{"compound": "La3Pt2NiZnSn2(110) surface", "space_group": "#38", "system": "film thickness 7.8 Å", "method": "HSE06", "WF [eV]": 2.7}
{"compound": "La3Ni2IrZn3", "space_group": "#189", "method": "r2SCAN", "E_f [eV/atom]": -0.4}
{"compound": "Pd(111) on LiF(110) (rock salt structure)", "method": "r2SCAN+rVV10 with HSE06 band edges", "n-SBH [eV]": 6.66}
{"compound": "Li2NpSnSe4", "space_group": "#10", "method": "r2SCAN", "formation energy relative to the convex hull [meV per atom]": 47, "cohesive energy of the solid [eV/atom]": 3.86, "calculated density [g/cm^3]": 5.89, "formation energy with SOC [eV/atom]": -1.244}
{"compound": "Sr3Ni4Zn4(110) surface", "space_group": "#71", "system": "NSP calculation", "method": "r2SCAN", "WF [eV]": 2.6}
{"compound": "Sr2TiO(PO4)2", "space_group": "#9", "method": "r2SCAN", "largest phonon frequency in the Brillouin zone [cm-1]": 1181, "highest LO phonon frequency at Γ [cm-1]": 1181, "average phonon frequency [cm-1]": 449, "Debye temperature from the first moment of the phonon density of states [K]": 861, "maximum phonon gap [cm-1]": 60, "zero-point energy correction [meV per atom]": 83.5}
{"compound": "Mg2AsN3", "space_group": "Cmc21", "system": "Si on As's site", "method": "HSE06", "remark": "further charges may be stable", "acceptor level (-/0) above E_v [eV]": 0.88, "acceptor level (-/0) below E_c [eV]": 3.23}
{"compound": "CsTi4Ge2Si2Te4", "space_group": "#21", "method": "Ziman's formula (on r2SCAN's electron-phonon coupling, with PBEsol's spin-orbit correction)", "temperature coefficient of the phonon-limited resistivity at 300 K (r2SCAN, with any spin-orbit correction) [% per K]": 0.391}
{"compound": "Ca4(O2)F6", "space_group": "#65", "method": "HSE06", "calculated band gap [eV]": 4.4}
{"compound": "FrPdS2", "space_group": "Cmcm", "method": "PET-MAD-S 1.6 (machine-learned potential)", "remark": "doubtful: it relaxed to a cell whose proportions differ from the given one's by over 8%; without LO-TO splitting", "highest optical phonon frequency at Γ [cm-1]": 329}
{"compound": "BiCd(OH)Te2·5H2O", "space_group": "#8", "method": "HSE06 with spin-orbit coupling", "uniaxial spin fraction at the CB edge (HSE06) [%]": 60, "CB-edge spin splitting Δ_c from HSE06 [meV]": 21, "E_g (HSE06+SOC) [eV]": 0.62, "spin splitting at the top of the valence band with the HSE06 hybrid functional [meV]": 190, "linear spin-splitting coefficient at the conduction band minimum (HSE06) [eV Å]": 0.79, "HSE06-calculated overall uniaxial share of spin polarisation at the conduction band edge [%]": 60}
{"compound": "Rb2TlPuO6", "space_group": "#139", "method": "r2SCAN", "formation energy relative to the convex hull [meV per atom]": 1, "cohesive energy of the solid [eV/atom]": 4.30, "calculated density [g/cm^3]": 7.18, "formation energy with SOC [eV/atom]": -1.963}
{"compound": "Cs5TaS4Br2", "space_group": "#38", "method": "r2SCAN+rVV10", "average QTAIM charge of Cs [e]": 0.83, "average QTAIM charge of Ta [e]": 2.09, "average QTAIM charge of S [e]": -1.14, "average QTAIM charge of Br [e]": -0.83}
{"compound": "CsRbSnTeS2", "space_group": "#12", "method": "r2SCAN+rVV10", "average volume per atom [Å³/atom]": 37}
{"compound": "La2IrCu", "space_group": "#123", "method": "r2SCAN", "La 5d PDOS at E_F (states/eV/La atom)": 0.75, "La 4f PDOS at E_F (states/eV/La atom)": 0.10, "Ir 5d PDOS at E_F (states/eV/Ir atom)": 0.31, "Cu 3d PDOS at E_F (states/eV/Cu atom)": 0.11}
{"compound": "CuGaSn", "space_group": "F-43m", "method": "r2SCAN+rVV10", "electronic DOS in a window of about ±0.2 eV centered on the Fermi energy [states/eV per atom]": 0.327, "average band velocity magnitude at E_F [10⁵ m/s]": 11.85, "direction-averaged ω_p [eV]": 8.149, "orientationally averaged ρλ figure of merit [10⁻¹⁶ Ω m²]": 9.371}
{"compound": "SrTiO3", "space_group": "#161", "method": "HSE06", "calculated smallest direct gap [eV]": 3.66, "calculated SOC-corrected band gap [eV]": 3.64, "calculated density [g/cm^3]": 5.14, "energy relative to the most stable decomposition products [meV per atom]": -36, "measured": "SrTiO3 (Pm-3m): smallest direct gap = 3.85 eV (spectroscopic ellipsometry at room temperature), density = 5110 kg/m³, or 5.11 g/cm³ (298 K); SrTiO3 (perovskite): band gap = 3.2 eV (approximate value)"}
{"compound": "HfCuGeSi", "space_group": "#129", "method": "HSE06", "electronic DOS in a window of about ±0.4 eV centered on the Fermi energy [states/eV per atom]": 0.255}
{"compound": "NiPd3S4", "space_group": "#84", "method": "r2SCAN", "shear modulus of elasticity [GPa]": 36.9, "tensile modulus [GPa]": 101, "Poisson ratio": 0.37, "calculated density [g/cm^3]": 6.28, "bulk modulus −V(∂P/∂V) [GPa]": 125, "universal anisotropy index (5G_V/G_R + K_V/K_R − 6)": 0.93}
{"compound": "Ca2GeVO6", "space_group": "#14", "method": "r2SCAN+U", "E_f [eV/atom]": -2.8}
{"compound": "CdInGaSe2Te2", "space_group": "#5", "system": "at 2 gigapascals", "method": "MACE-MPA-0 (machine-learned potential)", "average volume per atom [Å³/atom]": 31}
{"compound": "CaAsSe3", "space_group": "P1", "method": "r2SCAN+rVV10", "4s orbital population per As atom (occupied states)": 1.8, "band center ε_4s − E_VBM of occupied As states [eV]": -10.50, "4p orbital population per As atom (occupied states)": 2.9, "4p orbital population per Se atom (occupied states)": 4.6, "band center ε_4p − E_VBM of occupied Se states [eV]": -2.26}
{"compound": "Rb2PbCl4", "space_group": "#55", "method": "r2SCAN+rVV10", "average QTAIM charge of Rb [e]": 0.86, "average QTAIM charge of Pb [e]": 1.33, "average QTAIM charge of Cl [e]": -0.76}
{"compound": "SrGa2Ge2O8", "space_group": "#14", "system": "vacant Ge site, reduced coordinates (0.44, 0.7, 0.06), position 4e", "method": "r2SCAN with HSE06 band edges", "remark": "further charges may be stable", "luminescence band width at 300 K for capture of a hole by the defect with charge -2 [eV]": 0.61}